Computed values

monoclinic Cu₂MgSiSe₂S₂ (space group C2, no. 5)
functional: r²SCAN
Raman shift of the strongest line: 305 1/cm
percentage contribution of the strongest mode to the total integrated Raman intensity: 28
scattering efficiency of the strongest Raman line: 1600 ×10⁻⁹ per cm per sr
Raman efficiency summed over all modes: 5500 ×10⁻⁹ per cm per sr
average electronic contribution to the dielectric constant: 6.59

CaGeSeO6 (space group P312)
functional: HISS+SOC
calculated bandgap: 6.1 eV

monoclinic Ca₂Mg₂As₃ (space group C2/m, no. 12)
functional: r²SCAN
remark: without LO-TO splitting
maximum zone-center phonon frequency (no LO-TO splitting): 337 1/cm

orthorhombic RuAsP (space group Pmn2₁, no. 31)
functional: HSE06 + spin-orbit coupling
Seebeck coefficient α at 600 K without doping: 126 μV/K
Seebeck coefficient α at 900 K without doping: 70 μV/K

alpha-strontium phosphate (space group R3̄m, no. 166)
functional: r²SCAN
Raman shift of the strongest line: 952 1/cm
percentage contribution of the strongest mode to the total integrated Raman intensity: 46
scattering efficiency of the strongest Raman line: 58 ×10⁻⁹ per cm per sr
Raman efficiency summed over all modes: 130 ×10⁻⁹ per cm per sr
average electronic contribution to the dielectric constant: 2.96

monoclinic KNaZnO₂ (space group C2/c, no. 15)
functional: r2SCAN shifted to the HSE06 gap
refractive index at 589 nm nearly normal to the bc plane: 1.74
refractive index along the b axis at 589 nm: 1.74
index of refraction at 589 nm for light polarized 5° from the c-axis: 1.81

(0 1 2) monoclinic LaTaN₃ surface (space group P2₁/c, no. 14)
functional: r²SCAN
E_surf: 1.3 J/m^2

triclinic SrBi₁₅Ti₁₂O₄₈ (space group P1, no. 1)
functional: r²SCAN
electric field gradient (EFG) Vzz at strontium nuclei: 3.37 ×10²¹ V/m²
Sr-site field-gradient asymmetry parameter: 0.35
Sr NQCC (absolute value): 24.8 MHz
highest pure quadrupole resonance frequency of strontium: 4.10 MHz

Ag2Al (space group C2/c), (110) surface, 8.2 Å film
functional: r2SCAN+rVV10
remark: doubtful: a label or description may not fit the structure that was computed
density of states within about 0.2 eV of the Fermi energy: 0.238 states/eV per atom

monoclinic CHN₅O₃ (space group Cc, no. 9), uniaxial strain ε = -1.6% along [001]
functional: r2SCAN+rVV10
remark: doubtful
conduction-band effective mass: 7.38 m₀

hexagonal CeAuSi (space group P6₃mc, no. 186)
functional: MACE-MPA-0 (machine-learned potential)
C44: 40.39 GPa
maximum zone-centre phonon frequency ω_max of the modelled cell: 276.2 1/cm
Poisson's ratio (Voigt–Reuss–Hill average): 0.264
longitudinal sound velocity vl (polycrystalline): 3.731 km/s
polycrystalline shear wave velocity: 2.113 km/s
ΘD (elastic): 249.8 K

tetragonal Mg₃NbPd₁₂ (space group P4/mmm, no. 123)
functional: r²SCAN
perceptual lightness L*: 83
a*: -1
color parameter b*: 5
CIELAB chroma C*: 5

R-3m Sb(0001) on Fm-3m Na2Te(111)
functional: r2SCAN+rVV10
remark: this method failed a lab check: work of separation
work of separation: 0.251 J/m^2

orthorhombic Cr₂Co₃Ir₃ (space group Fmmm, no. 69), uniaxial [100] strain of +2.25%, laterally clamped
functional: GGA-PBEsol
remark: doubtful
density of states within about 0.2 eV of the Fermi energy: 0.997 states/eV per atom
spin polarization near the Fermi level: 32.58 %
maximum local spin moment: 1.681 μ_B
strain energy Es: 7.710 meV atom⁻¹
axial stress under uniaxial loading (tensile positive): 8.162 GPa

monoclinic Ba₂BiV₃O₁₁ (space group P2₁/c, no. 14)
functional: r²SCAN
second-order elastic constant C44: 14.1 GPa
second-order elastic constant C55: 19.4 GPa
second-order elastic constant C66: 25.4 GPa
second-order elastic constant C15: 15.4 GPa
second-order elastic constant C25: -0.4 GPa
second-order elastic constant C35: -5.8 GPa

Zr4TaN7 (space group C2)
functional: HSEsol
calculated bandgap: 0.7 eV

SrSnP (space group P4/nmm)
functional: PBEsol + spin-orbit coupling
total e–ph coupling constant: 0.46
relative contribution of the three lowest phonon branches to λ: 45 %
superconducting transition temperature: 0.43 K
Tc (anisotropic): 0.58 K
critical temperature Tc estimated with McMillan's equation: 0.48 K
Allen–Dynes Tc: 0.49 K
measured: electron–phonon coupling constant 0.55 (tetragonal CaGaN type, single crystal, by McMillan's formula, heat capacity with inverted McMillan formula), superconducting temperature 2.3 K (by heat capacity, on a single crystal)

monoclinic La₂CuGe₂ (space group C2/m, no. 12)
functional: r²SCAN
DOS(EF): 0.23 per eV per atom

(3 2 1) cubic Sc₃Ir₄In surface (space group Im3̄m, no. 229)
functional: r²SCAN
E_surf: 2.1 J/m^2

monoclinic bismuth(III) oxide (space group P2₁/c, no. 14), point defect Sn_Bi, at (0.21, 0.59, 0.07) on a 4e lattice site
functional: r2SCAN with HSE06 band edges
ZPL of the conduction-band-to-defect transition (initial charge state 0): 1.91 eV
Franck–Condon relaxation energy on electron trapping by the 0 charge state: 0.99 eV
mean phonon energy of the q → q − 1 electron-capture transition with q = 0: 43 meV
lower bound to the Huang-Rhys S factor for electron capture at a centre in charge state 0: 22.8
classical nonradiative multiphonon (NMP) barrier for electron capture in charge state 0: 0.22 eV
peak emission energy Eem for electron capture at charge 0 (if radiative): 0.93 eV

triclinic C₁₁H₁₂N₄ (space group P1̄, no. 2)
functional: r2SCAN+rVV10
second-order elastic constant C45: -1.5 GPa
second-order elastic constant C46: -0.9 GPa
second-order elastic constant C56: 1.7 GPa

orthorhombic LaYCo₂ (space group Amm2, no. 38)
functional: r²SCAN
electric field gradient (EFG) Vzz at lanthanum nuclei: 7.45 ×10²¹ V/m²
La-site field-gradient asymmetry parameter: 0.43
La NQCC (absolute value): 37.1 MHz
highest pure quadrupole resonance frequency of lanthanum: 7.81 MHz
electric field gradient (EFG) Vzz at yttrium nuclei: 3.60 ×10²¹ V/m²
Y-site field-gradient asymmetry parameter: 0.50

Y5Au2Te2 (space group Cmce)
functional: r2SCAN+rVV10
net magnetic moment μ: 0.1 Bohr magnetons per atom

orthorhombic YZn₄Si₂ (space group Cmmm, no. 65)
functional: r²SCAN
R(450 nm): 59 %
R(550 nm): 62 %
R(633 nm): 64 %
R(650 nm): 64 %

orthorhombic manganese metagermanate (space group Pbca, no. 61)
functional: B3LYP
volume: 13 A^3/atom
measured: volume 12.07 Å³/atom (diffraction)

monoclinic SrP₃N₆H (space group P2₁/c, no. 14)
functional: r²SCAN
distance to the convex hull: 0.0 meV atom⁻¹
energy of cohesion: 4.80 eV/atom
volumetric mass density: 3.43 g cm⁻³

orthorhombic SrCuNi₂F₈ (space group Cmmm, no. 65)
functional: r2SCAN+U
NN Cu–F separation: 1.94 Å
NN Ni–F separation: 2.00 Å
NN Sr–F separation: 2.34 Å

(101̄1) trigonal LiGe₁₀MoTe₈Se₄ surface (space group P3m1, no. 156)
functional: r2SCAN+rVV10
remark: perhaps lowered by a distortion
E_surf: 0.4 J/m^2

tetragonal Ni₉Sn₂Te (space group P4/mmm, no. 123)
functional: r²SCAN
calculated bandgap: 0.0 eV

rhombohedral yttrium oxyfluoride (space group R3̄m, no. 166), point defect Ruᵢ
functional: DD-RSH-CAM
remark: further charges may be stable
donor level (1+/0) above Ev: 5.89 eV
donor level (1+/0) below Ec: 2.64 eV

rhombohedral tungsten ditelluride (space group R3m, no. 160)
functional: HSE06 + spin-orbit coupling
undoped electrical conductivity over relaxation time at 600 K: 0.00094 ×10¹⁸ per Ω m s
undoped electrical conductivity over relaxation time at 900 K: 0.037 ×10¹⁸ per Ω m s

Na2PbNpO6 (space group P21/c)
functional: r²SCAN
electron m* (∥ b): 1.1 m₀
electron mass parallel to the a-axis: 1.6 m₀
me* (⊥ ab): 34 m₀